Simulation summary

We ran r2SCAN meta-GGA on the (100) surface of ErCoGa5 [P4/mmm, tetragonal] (top layer a half-occupied layer of Ga, then ErCoGa2) and found that its surface energy is 1.42 J/m². We ran MS1 on ZrMo2Se8 [P-3m1, trigonal] (remark: doubtful: it includes the strain energy of another functional's geometry) and found that its energy of formation is -0.21 eV per atom. When Si_Al in Pb2SmAl3O8 [Pn-3m, cubic] (in the growth limit that most favours this defect) is calculated with r2SCAN with HSE06 band edges (remark: further charges may be stable; The perfect crystal gains by a distortion that a defect or a carrier set off in another calculation, so it is probably unstable at 0 K, and these numbers are for the undistorted form), the formation energy with Fermi level in mid gap is -0.72 eV. We ran r2SCAN meta-GGA on RbCa2IO6 [Pnnm, orthorhombic] and found that its quadrupole coupling size (Ca) is 2.38 MHz, its highest NQR line (Ca) is 0.507 MHz, its field gradient Vzz (I) is -2.02 ×10²¹ V/m², its field gradient's asymmetry (I) is 0.23, its quadrupole coupling size (I) is 33.5 MHz and its highest NQR line (I) is 9.95 MHz. When Cu3Au-type HfPt3 is calculated with r2SCAN meta-GGA, the volume is 16.1 Å³ per atom. When HfPt3 (P63/mmc) is measured, the volume is 15.83 Å³/atom (diffraction). We ran r2SCAN meta-GGA on UAuGa [P63/mmc] and found that its colour CIELAB (L*) is 81, its colour CIELAB (a*) is 1, its colour CIELAB (b*) is 0.00 and its colour CIELAB (C*) is 1. When HfSeS [P3m1, trigonal] (T = 600 K) is calculated with r2SCAN+rVV10, the frequency below which heat is carried in 100 nm grains (50%) is 64 cm-1 and the frequency below which heat is carried in 100 nm grains (90%) is 114 cm-1. When YNi2RhGa4 [R-3m] is calculated with r2SCAN meta-GGA, the colour CIELAB (L*) is 75, the colour CIELAB (a*) is 2, the colour CIELAB (b*) is 2 and the colour CIELAB (C*) is 3. When p-type conduction in Bi2Se2S [R3m, rhombohedral] is calculated with r2SCAN+SOC (remark: The undoped crystal's own electrons and holes change the coefficient by 10 μV/K or more up to 10¹⁸ per cm³ at 300 K, up to 10¹⁹ at 600 K and up to 10²⁰ at 900 K, and the second set's often at heavier doping and lower temperature too. Those values, of which some even have their sign reversed, hang on the gap, and on giving electrons and holes the same relaxation time. r2SCAN usually makes a gap too narrow. HSE06 gives these bands a gap of 0.38 eV), the Seebeck coefficient at 300 K (doping 1e+18 per cm³) is 426 μV/K, the Seebeck coefficient at 300 K (doping 1e+19 per cm³) is 266 μV/K, the Seebeck coefficient at 300 K (doping 1e+20 per cm³) is 170 μV/K and the Seebeck coefficient at 300 K (doping 1e+21 per cm³) is 61 μV/K. We ran r2SCAN meta-GGA on TbCo2B2 [I4/mmm] and found that its elastic constant (C11) is 355 GPa, its elastic constant (C12) is 107 GPa, its elastic constant (C13) is 81.2 GPa, its elastic constant (C33) is 213 GPa, its elastic constant (C44) is 101 GPa and its elastic constant (C66) is 163 GPa. When YFeCoB2 [I-4m2] is calculated with r2SCAN meta-GGA, the wavelength (dip in reflectance) is 440 nm and the reflectance (dip in reflectance) is 30 %. When ordered CdTe0.25Se0.75 [R3m, rhombohedral] is calculated with r2SCAN+rVV10, the energy above hull is 14 meV/atom, the cohesive energy is 2.65 eV/atom, the density is 5.66 g/cm³ and the formation energy with spin-orbit coupling is -0.656 eV/atom.